Simulation summary

Calculations on Li3AcBi2 (space group P-3m1) with PBEsol, quasi-harmonic to first order, at constant pressure, with the electrons' part, if any yield a constant-pressure heat capacity at room temperature calculated with PBEsol of 142.8 J/(mol K).
Calculations on DyMg5CuAg3 (space group R3m) with PBEsol, quasi-harmonic to first order, at constant pressure, with the electrons' part, if any yield a constant-pressure heat capacity at room temperature calculated with PBEsol of 248 J/(mol K).
With PET-OMAD-S (machine-learned potential), we obtain for WGe2Ru (space group Fm-3m) a lowest q = 0 optical phonon frequency ν_opt (minus sign if imaginary) of 112.8 cm⁻¹, an average linear thermal expansion coefficient at room temperature of 11.57 10⁻⁶/K, a mode-averaged Grüneisen parameter at room temperature of 2.741, a heat capacity Cp at room temperature of 98.12 J/(mol K) and an entropy (298.15 K) of 146.04 J/(mol K).
Calculations on cubic perovskite RbPaO3 with PBEsol, quasi-harmonic to first order, at constant pressure yield a constant-pressure heat capacity at room temperature calculated with PBEsol of 110.0 J/(mol K).
With r2SCAN with the coupling to phonons, we obtain for LaCuSb2 (space group P4/nmm) a linear specific heat coefficient at the r2SCAN level of 5.78 mJ/(mol K²). As measured, it has a Sommerfeld coefficient of 4.64 mJ/(mol K²) (by relaxation calorimetry, on a single crystal).
With PET-OMAD-S (machine-learned potential), we obtain for CuAl3 (space group I4/mmm) an entropy (298.15 K) of 128.56 J/(mol K).
Calculations on Hf3TiC4 (space group Pm-3m) with PET-OMAD-S (machine-learned potential) yield an average linear thermal expansion coefficient at room temperature of 6.597 10⁻⁶/K, a mode-averaged Grüneisen parameter at room temperature of 1.731, a heat capacity Cp at room temperature of 153.28 J/(mol K) and an entropy (298.15 K) of 154.56 J/(mol K).
With PET-OMAD-S (machine-learned potential), we obtain for Ta3TiC4 (space group Pm-3m) an average linear thermal expansion coefficient at room temperature of 6.222 10⁻⁶/K, a mode-averaged Grüneisen parameter at room temperature of 1.933, a heat capacity Cp at room temperature of 146.08 J/(mol K) and an entropy (298.15 K) of 155.28 J/(mol K).
Calculations on Hf3Ir2Si3 (space group Cmcm) with a learned potential, quasi-harmonic to first order, at constant pressure, on a structure that the potential relaxed and DFT didn't yield a Cp at room temperature (MLIP) of 181.6 J/(mol K).
Calculations on TaNb (space group Pm-3m) with PBEsol with the coupling to phonons yield an electronic heat capacity coefficient γel of 13.27 mJ/(mol K²). Experimentally, Nb0.5Ta0.5 (alloy, Im-3m) has a Sommerfeld coefficient of 6.3 mJ/(mol K²).
Calculations on ZrTi3C4 (space group Pm-3m) with PBEsol yield an average linear thermal expansion coefficient at room temperature of 6.019 10⁻⁶/K, a mode-averaged Grüneisen parameter at room temperature of 1.646, a heat capacity Cp at room temperature of 143.68 J/(mol K) and an entropy (298.15 K) of 109.12 J/(mol K).
Calculations on AlBNP (space group P3m1) with PET-OMAD-S (machine-learned potential) yield a lowest q = 0 optical phonon frequency ν_opt (minus sign if imaginary) of 169.0 cm⁻¹, an average linear thermal expansion coefficient at room temperature of 3.386 10⁻⁶/K, a CTE perpendicular to c at room temperature of 3.979 10⁻⁶/K, a c-axis coefficient of thermal expansion (CTE) at room temperature of 2.201 10⁻⁶/K, a mode-averaged Grüneisen parameter at room temperature of 0.734 and a heat capacity Cp at room temperature of 63.28 J/(mol K).
With PBEsol, we obtain for LaPb3 (space group Pm-3m) (at 8 GPa) a lowest q = 0 optical phonon frequency ν_opt (minus sign if imaginary) of 74.50 cm⁻¹, an average linear thermal expansion coefficient at room temperature of 10.60 10⁻⁶/K, a mode-averaged Grüneisen parameter at room temperature of 1.809, a heat capacity Cp at room temperature of 101.52 J/(mol K) and an entropy (298.15 K) of 195.04 J/(mol K). Experimentally, LaPb3 (Pm-3m) at ambient pressure has a linear thermal expansion coefficient of 17.7 10⁻⁶/K (298 K, thermal expansion measured between 77 and 900 K).
With PBEsol, we obtain for LiYSe2 (space group R-3m) an entropy (298.15 K) of 140.20 J/(mol K).
With PET-OMAD, anharmonic (SCPH), at 300 K (on a structure that the potential relaxed and DFT didn't), we obtain for PbBr2 (space group I41/amd) (temperature: 300) a V(300 K) from SCPH with an ML potential of 40.16 Å³ per atom and a S_vib (300 K, SCPH, MLIP) of 170.1 J/(mol K). In the lab, PbBr2 (Pnma) shows a volume of 30.32 Å³/atom (diffraction). In the lab, PbBr2 (orthorhombic, Pnma) shows a standard entropy of 161.5 J/(mol K) (298 K).
With PBEsol, harmonic, we obtain for KBe2P2 (space group I4/mmm) (element: K) a ratio of upper to lower edge frequency of the lowest phonon band gap (PBEsol, 1 if no gap) of 1.13, a harmonic ZPVE at the GGA-PBEsol level of 55.5 meV atom⁻¹, a vibrational contribution to the entropy at T = 298 K from DFT-PBEsol of 114.5 J/(mol K), a PBEsol potassium phonon band center of 118 cm⁻¹, a PBEsol ⟨F⟩ of K of 35 N/m and a PBEsol rms displacement of K along one axis at 0 K of 0.0628 Å.